First-principles data

compound, space group, case, theory, result, observed
AlAg2Ti, "P4/mmm, no. 123", -, PBEsol, net moment 0.24 μB per atom, -
Th4CN3(105) slab, "I4/mmm, no. 139", -, r2SCAN, work function 2.30 eV, -
CdAs2(211) slab, "I4122, no. 98", "outermost layer half a plane of Cd, subsurface As, from the bulk band edges", r²SCAN+rVV10, surface ionization energy 4.86 eV, -
Ca2Zn3, Immm, "(100) surface, 6.6 Å film", r2SCAN, work function 3.03 eV, -
HgS0.629Te0.371, "F-43m, no. 216", substitutionally disordered alloy, HSE06, calculated band gap 0.13 eV, -
LaRh6Si4, P-6m2, -, r2SCAN, states at the Fermi level per eV per atom of its element (La 5d) 0.34; states at the Fermi level per eV per atom of its element (La 4f) 0.043; states at the Fermi level per eV per atom of its element (Rh 4d) 0.35; states at the Fermi level per eV per atom of its element (Si 3p) 0.14, -
TaGaO4, "C2/m, no. 12", -, r2SCAN, energy above hull 11 meV/atom; cohesive energy 6.37 eV/atom; density 7.01 g/cm³; formation energy with spin-orbit coupling -2.673 eV/atom, -
ordered K2Se0.5Te0.5, "R-3m, no. 166", -, r²SCAN+D3(BJ), energy of formation -1.26 eV per atom, -
Ca4AsPO, I4mm, C on As's site, r²SCAN with HSE06 band edges, emission width at 300 K (electron capture at charge 0) 0.38 eV, -
Zr2TiO6, P42/mnm, -, r2SCAN, hole Frohlich coupling 3.20; hole polaron binding 281 meV; hole polaron mass 4.0 m_e; mean longitudinal polar phonon 84 meV, -
Ni2Sr2GeN, "Immm, no. 71", -, r2SCAN, permittivity at 633 nm (ε1) 3.2; permittivity at 633 nm (ε2) 13, -
VCl4, "P-1, no. 2", -, HSE06, sizes of the largest moments within atomic spheres (V) 0.88 μB, -
AlBaNaS3, "Pnma, no. 62", -, r2SCAN, highest phonon frequency 517 cm-1; mean phonon frequency 203 cm-1; Debye temperature of the mean phonon frequency 389 K; widest phonon gap 43 cm-1; zero point energy 37.7 meV/atom; isochoric specific heat at 298 K 0.477 J/(g K), -
URb3I2Cl6, "C2/m, no. 12", -, r²SCAN+U, "band centre from the valence band top (filled shells, I 5p) -0.37 eV; electrons per atom (filled shells, Cl 3p) 5.3; band centre from the valence band top (filled shells, Cl 3p) -3.01 eV", -
CaLaMg4Pt2, Amm2, -, r2SCAN, plasma frequency 3.16 eV; rms Fermi velocity 3.90 ×10⁵ m/s; resistivity times mean free path 21.3 ×10⁻¹⁶ Ω m²; lowest plasma frequency 2.21 eV; highest plasma frequency 3.76 eV; resistivity times mean free path along best axis 16.0 ×10⁻¹⁶ Ω m², -
Hf7B10N2(10-12) slab, "P-6m2, no. 187", -, r2SCAN, surface energy 3.32 J/m², -
La3ONS2, C2/m, -, r2SCAN, distance to the next valence band 0.02 eV, -
PdLaGe2, "Immm, no. 71", -, r2SCAN, field gradient Vzz (Pd) 4.69 ×10²¹ V/m²; field gradient's asymmetry (Pd) 0.88; quadrupole coupling size (Pd) 74.8 MHz; highest NQR line (Pd) 20.2 MHz, -
Ga3PAs2, I-4m2, -, GFN1-xTB (tight binding), shear modulus (Hill average) 31.87 GPa; Young's modulus (Hill average) 81.32 GPa; elastic constant C11 108.5 GPa; elastic constant C12 27.83 GPa; elastic constant C13 45.29 GPa; elastic constant C33 90.10 GPa, -
ordered In0.25Al0.75BO3, "R32, no. 155", electron carriers, r²SCAN + spin-orbit coupling, highest power factor over relaxation time (300 K) 3.1 ×10¹⁰ W/(m K² s); highest power factor over relaxation time (600 K) 8.2 ×10¹⁰ W/(m K² s); highest power factor over relaxation time (900 K) 14 ×10¹⁰ W/(m K² s), -
C7H10NO5P, "P-1, no. 2", -, r²SCAN+D3(BJ), lattice constant a 4.801 Å; lattice constant b 9.394 Å; lattice constant c 9.914 Å; density 1.707 g/cm³; mean distance to the nearest neighbour 1.162 Å; shortest distance from N to its first shell of neighbours 1.040 Å, "a = 4.876, b = 9.46, c = 10.08 Å (single crystal, 100 K, single-crystal X-ray diffraction, on the paper's own axes)"
BaSc2Te4, Cmcm, -, HSE06, calculated least direct gap 1.25 eV; calculated band gap with spin-orbit coupling 0.47 eV; calculated least direct gap with spin-orbit coupling 1.09 eV, -
TaGa5La3O14, "P321, no. 150", -, r2SCAN, net moment 0.00 μB per atom, -
Cu7Al3, "Cm, no. 8", -, PET-OMat-S (machine-learned potential), lowest optical phonon at the zone centre (negative if imaginary) 64.16 cm⁻¹, -